Computed values

1. TaFe2 (P63/mmc): revPBE+D3 energy of formation -0.2 eV per atom [experiment: formation enthalpy -13.8 kcal/mol (298 K)]
2. Al3O6Pt7 (R-3m): r2SCAN volume 12 Å³ per atom
3. BCaN3Sr2 (P4/mmm), strontium vacancy: r2SCAN with HSE06 band edges (remark: further charges may be stable) unpaired electrons (charge -1) 1, unpaired electrons (charge -2) 0.00
4. GaMoTaTi (P4mm): r2SCAN resistivity times mean free path along worst axis 24.1 ×10⁻¹⁶ Ω m²
5. NiO7P2 (P2_1): r2SCAN+U shear modulus 54.8 GPa, Young's modulus 136 GPa, Poisson ratio 0.24, density 3.41 g/cm³, hydrostatic bulk modulus 82.9 GPa, universal anisotropy index 1.3
6. Ir2MgSi (Fm-3m): r2SCAN nearest neighbours (Ir–Si) 2.59 Å, nearest neighbours (Mg–Ir) 2.59 Å
7. AuPSe (Pca2_1): r2SCAN+rVV10 hole mass (along a) 0.34 m_e, hole mass (along c) 0.55 m_e, hole mass (along b) 0.96 m_e
8. BaScV2O8 (P-3m1): HSE06 calculated gap of one spin 5.28 eV
9. Be2SeTe (P-4m2): r2SCAN (remark: signs depend on the cell's orientation) piezoelectric stress coefficient (e15) -0.29 C/m², piezoelectric stress coefficient (e31) -0.28 C/m²
10. Al3InP4 (P-43m): r2SCAN electronic permittivity by r2SCAN 7.85
11. C4H12Si (Pnma), at 8 GPa: HSE06+D3 volume 7 Å³ per atom
12. Au2GaZr (Fm-3m): r2SCAN lattice constant a 6.620 Å
13. AlGaIn2Se4 (P1), biaxial ε∥ = +1.6%, (001) plane: PBEsol calculated band gap 0.5 eV
14. D022 Ni3V: revPBE+D3 net moment 0.0 μB per atom
15. MnS4SnTl2 (I-42m): HSE06 calculated band gap 1.5 eV
16. magnesium dimolybdate (P2_1/c): r2SCAN+U density 3.44 g/cm³, energy above competing phases 8 meV/atom
17. BrCl6Mg2Rb3 (I4/mmm): r2SCAN+rVV10 bulk modulus 29 GPa
18. B10C2Ti7 (Immm): r2SCAN calculated band gap 0.0 eV
19. C15 Co2Sc: B3LYP (remark: in its own antiferromagnetic order) net moment 0.0 μB per atom
20. CeP8Sr4Th3 (R-3m): r2SCAN+rVV10 mean Bader charge (Sr) 1.44 e, mean Bader charge (Ce) 1.75 e, mean Bader charge (Th) 2.09 e, mean Bader charge (P) -1.72 e
21. AlInP2 (I-42d): r2SCAN (remark: signs depend on the cell's orientation) ions' part of the Pockels coefficient (r63) 0.25 pm/V, ions' part of the Pockels coefficient (r41) 0.42 pm/V
22. As2RhZr6 (P-62m): r2SCAN interband ε2 (3 eV) 12, interband ε2 (5 eV) 12
23. CdS5Zn4 (R3m), +3.6% [0001]/[11-20] shear strain: RS-DDH calculated band gap 2.9 eV [experiment: CdS5Zn4 (alloy, F-43m): band gap 3.25 eV (film, 190 nm, optical absorption)]
24. AuBa2CoN (P4/mmm), under 3 GPa: r2SCAN lowest optical phonon at the zone centre (negative if imaginary) 34.64 cm⁻¹